crystal, symmetry, system, theory, remark, result, measured
C10H12MnN2O6, "C2/c, no. 15", "(110) slab, terminated by H (out of NH2), with H (out of CH), H (out of OH), C (out of C2H), C, H, H, CH (out of C2H), O (out of OH), C (out of CH), NH (out of NH2) and CO beneath, from the bulk band edges", r2SCAN+rVV10, -, E_vac − E_CBM 0.96 eV, -
NiAs-type PtSn, "P63/mmc, no. 194", -, DFT (PBEsol), -, lattice parameter a 4.122 angstrom; length of lattice vector c 5.443 angstrom, "a = 4.111, c = 5.439 Å (NiAs type (B8), X-ray diffraction)"
BBr3, "P63/m, no. 176", -, vdW-DF-cx, -, lowest zone-center optical phonon frequency (negative if imaginary) 37.70 cm-1, -
Mg9Ag11In4, "Cmmm, no. 65", -, r2SCAN meta-GGA, -, total magnetic moment per atom 0.00 μB/atom, -
C20H16N14Ni, P-1, -, r2SCAN+rVV10, -, total magnetic moment per atom 0.04 μB/atom, -
anatase TiO2, "I41/amd, no. 141", Br-on-O substitution (Br_O), DD-RSH-CAM, further charges may be stable, charge-state transition level (0/+) referenced to the VBM 4.10 eV, -
CuAlF6, R-3, -, r2SCAN meta-GGA, -, B_0 56 GPa, -
Cu2Al5, "C2/c, no. 15", -, r2SCAN meta-GGA, -, Cu 3d electron count per atom (filled states) 9.7; mean energy of the filled copper 3d states measured from the Fermi level -4.75 eV; Al 3p electron count per atom (filled states) 2.2; mean energy of the filled aluminum 3p states measured from the Fermi level -4.38 eV, -
Pt2ZnGa3, Pmc21, -, r2SCAN meta-GGA, -, reflectivity at 450 nm 53 %; reflectivity at 550 nm 53 %; reflectivity at 633 nm 52 %; reflectivity at 650 nm 53 %, -
Nd2CuO4-type La2PdO4, -, -, PBEsol+DMFT, -, largest long-lived d-shell local moment in the paramagnetic state 0.046 Bohr magnetons; largest instantaneous d-shell moment m_inst 0.848 Bohr magnetons; quasiparticle mass renormalization 1.102, -
Rh6IrGa, "P4/mmm, no. 123", -, r2SCAN meta-GGA, -, stiffness matrix element C11 421 GPa; stiffness matrix element C12 199 GPa; stiffness matrix element C13 197 GPa; stiffness matrix element C33 398 GPa; stiffness matrix element C44 156 GPa; stiffness matrix element C66 166 GPa, -
In2AlAsSe3, "Cm, no. 8", -, r2SCAN+rVV10 and r2SCAN, signs depend on the cell's orientation, piezoelectric stress coefficient e11 -0.25 C m⁻²; piezoelectric stress coefficient e12 -0.11 C m⁻²; piezoelectric stress coefficient e13 0.08 C m⁻²; piezoelectric stress coefficient e15 -0.15 C m⁻²; piezoelectric stress coefficient e24 0.02 C m⁻²; piezoelectric stress coefficient e26 -0.14 C m⁻², -
SrPtSi2, "Cmcm, no. 63", -, r2SCAN meta-GGA, -, width of the photon-energy range with hyperbolic dispersion 0.00 eV; ⟨ε_2^inter⟩ (800–2500 nm) 22, -
GeP2, Pa-3, at 16 GPa, vdW-DF3-opt2, -, lowest zone-center optical phonon frequency (negative if imaginary) 90.85 cm-1, -
La3BS6, "Cmc21, no. 36", -, r2SCAN meta-GGA, -, electron density-of-states effective mass 2.1 m₀; N_c at 300 K 7.4e+19 cm^-3; energy separation between the two lowest conduction bands 0.23 eV; m_h 1.0 m₀; valence-band density-of-states effective mass 1.6 m₀; N_v at 300 K 5.3e+19 cm^-3, -
O as an interstitial at the interface of Al(001) on Ge(001), -, 1.55×10¹⁴ per cm², HSE06 hybrid DFT, an idealized interface; the same calculation in r2SCAN failed its lab check, "barrier height for electrons (Φ_B,n) 0.43 eV; Φ_Bp 0.32 eV", -
YAg2CuF8, "P-1, no. 2", -, r2SCAN meta-GGA, -, B_0 76 GPa, -
KTlBiF6, "Pc, no. 7", (311) slab, r2SCAN meta-GGA, -, specific surface energy 0.29 J m-2, -
Sc(NO3)2(OH)·3H2O, P-1, -, r2SCAN+rVV10, -, stiffness matrix element C45 -1.8 GPa; stiffness matrix element C46 -0.1 GPa; stiffness matrix element C56 -5.7 GPa, -
RbTlPbF6, "P312, no. 149", -, r2SCAN meta-GGA, -, principal component of the electric field gradient at the rubidium site 0.94 ×10²¹ V/m²; (V_xx − V_yy)/V_zz at the Rb site 0.00; magnitude of C_Q(Rb) 3.05 MHz; highest ν_NQR(Rb) 1.52 MHz; principal component of the electric field gradient at the thallium site 9.91 ×10²¹ V/m²; (V_xx − V_yy)/V_zz at the Tl site 0.00, -
Y3Cu4Zn2, "Amm2, no. 38", -, r2SCAN meta-GGA, -, density of states at the Fermi level 0.64 per eV per atom, -
CaAgSb, "Pnma, no. 62", "O-on-Sb substitution (O_Sb), Δμ at the growth limit of lowest defect ΔH_f", r2SCAN with HSE06 band edges, -, defect formation energy at the valence band maximum (q = +1) 3.14 eV; defect formation energy at the valence band maximum (q = 0) 2.94 eV; defect formation energy at the valence band maximum (q = -1) 2.95 eV, -
HfLiZn, "P-6m2, no. 187", -, DFT (PBEsol), -, atomic volume 16.3 A^3/atom, -
CuSc2SeS3, R-3m, -, r2SCAN meta-GGA, -, principal component of the electric field gradient at the copper site 1.99 ×10²¹ V/m²; (V_xx − V_yy)/V_zz at the Cu site 0.00; magnitude of C_Q(Cu) 10.6 MHz; highest ν_NQR(Cu) 5.30 MHz; principal component of the electric field gradient at the selenium site 8.66 ×10²¹ V/m²; (V_xx − V_yy)/V_zz at the Se site 0.00, -
ZrRhPt, "P63/mmc, no. 194", -, r2SCAN meta-GGA, -, atomic volume 16.5 A^3/atom, -
Pt9In2Sn, P4/mmm, -, r2SCAN meta-GGA, -, calculated energy gap including spin-orbit interaction 0.00 eV, -
RbW3Cl9, "P-3, no. 147", -, r2SCAN+U, -, atomic volume 26.1 A^3/atom, "volume 24.23 Å³/atom (298 K, diffraction)"
HfZr2Pd, "P4/mmm, no. 123", -, r2SCAN meta-GGA, -, magnitude of C_Q(Zr) 2.95 MHz; highest ν_NQR(Zr) 0.886 MHz; principal component of the electric field gradient at the palladium site -4.59 ×10²¹ V/m²; (V_xx − V_yy)/V_zz at the Pd site 0.00; magnitude of C_Q(Pd) 73.3 MHz; highest ν_NQR(Pd) 22.0 MHz, -
Tb2O2S, "P-3m1, no. 164", evaluated at temperature T = 300 K, r2SCAN meta-GGA, -, "lattice thermal conductivity along the a axis 18 W m-1 K-1; κ_L,b 18 W m-1 K-1; lattice thermal conductivity along [001] 12 W m-1 K-1", -
WMo2CrC4, "Imm2, no. 44", "Imm2 ordering, 67% unlike pairs", MACE-MPA-0 (machine-learned potential), -, v_t (polycrystal) 4.141 km/s; elastic-constant Debye temperature T_D 641.3 K, -
Ir3CuAl3, "R3m, no. 160", -, SevenNet-0 (machine-learned potential), -, atomic volume 14.6 A^3/atom, -
BaZnSiGe2, "I4mm, no. 107", -, DFT (PBEsol), -, electron-phonon resistivity at 300 K 14.7 μΩ cm, -